First-principles data

According to HSE06@PBE, ordered W0.5Mo0.5O3 (space group Pmm2) (-4.5% biaxial strain in the (001) plane) has a calculated energy band gap of 1.84 eV. According to DFT-HSE06, xenotime-type ScPO4 has a calculated energy band gap of 6.79 eV. In the lab, it shows an optical gap of 7.0 eV (single crystal, excitonic). At the DFT-HSE06 level, α-MgCl2 (space group R-3m) shows a calculated energy band gap of 6.94 eV. Experiment gives MgCl2 (R-3m) a band gap of 9.2 eV. According to DFT-HSE06, RuPo2 (space group Pnnm) has a calculated energy band gap of 0.20 eV. At the DFT-r2SCAN level, Sn2P2SeS5 (space group Pc) shows a calculated energy band gap of 2.23 eV. At the HSE06@PBE level, rutile ZnF2 (space group P4_2/mnm) shows a calculated energy band gap of 6.07 eV. In experiments on it, the band gap is 7.0 eV. According to DFT-HSE06, K4Nb3SbO12 (space group Cm) has a calculated energy band gap of 3.55 eV. At the r2SCANh level, HfSiC2 (space group R3m) shows a calculated energy band gap of 2.08 eV. At the PBE0@PBE level, the (110) surface plane of AlInGaPSb2 (space group C222_1) (17.2 Å film) shows a calculated energy band gap of 1.92 eV. According to DFT-HSE06, Na2CuAlAs2 (space group P-4m2) has a calculated energy band gap of 0.90 eV. At the DFT-r2SCAN level, ZrAuTl (space group F-43m) shows a calculated energy band gap of 0.45 eV. At the DFT-r2SCAN level, CsRbKP (space group P63mc) shows a calculated energy band gap of 0.41 eV. According to DFT-HSE06, K2CuSb (space group Cmcm) has a calculated energy band gap of 1.75 eV. According to HSEsol, K4NaAl5Te10 (space group P1) has a calculated energy band gap of 3.02 eV. At the DFT (LDA) level, MgInGaO4 (space group Imma) shows a calculated energy band gap of 2.18 eV. According to DFT-HSE06, TlGaSn2Te6 (space group P1) has a calculated energy band gap of 1.31 eV. According to DFT (LDA), ZnO (+2.25% biaxial strain in the (0001) plane) has a calculated energy band gap of 1.07 eV. Measurements on unstrained ZnO (P63mc) find a band gap of 3.2 eV (bulk). According to DFT-HSE06, LiTlTe (space group Pnma) has a calculated energy band gap of 1.51 eV. At the r2SCAN+U level, perovskite CrPuO3 shows a calculated energy band gap of 0.66 eV. According to DFT-HSE06, NaAs (space group P212121) has a calculated energy band gap of 1.14 eV. According to RPBE, GeC (space group R-3m) (+2.4% uniaxial strain along [0001]) has a calculated energy band gap of 0.45 eV. At the r2SCAN+rVV10 level, Sc2AlSi2 (space group P4/mbm) shows a calculated energy band gap of 0.00 eV. According to DD-r2SCANH with spin-orbit coupling, Ca2RhNbO6 (space group P2_1/c) has a calculated energy band gap of 1.23 eV. At the DFT-HSE06 level, La2IBr2 (space group C2/m) shows a calculated energy band gap of 0.60 eV. At the DFT-HSE06 level, As2Se6S6 (space group R32) shows a calculated energy band gap of 2.07 eV. According to DFT-PBEsol, Ni2Cu (space group I4/mmm) (+1% biaxial strain in the (001) plane) has a calculated energy band gap of 0.00 eV. At the DFT-HSE06 level, CsHg2ScCl6 (space group C2/m) shows a calculated energy band gap of 3.38 eV. At the DFT-r2SCAN level, La3Bi2SbTe2 (space group I4/mmm) shows a calculated energy band gap of 0.00 eV. According to DFT-HSE06, Cs3AgF4 (space group Pm-3m) has a calculated energy band gap of 4.06 eV. According to HSE06+D3, HgAs2 (space group P63/mmc) has a calculated energy band gap of 0.00 eV. At the DFT-PBEsol level, m-ZrO2 shows a calculated energy band gap of 3.57 eV. In experiments on it, the band gap is 5.5 eV. According to DFT-HSE06, SrZn2As2 (space group I4/mmm) has a calculated energy band gap of 0.72 eV.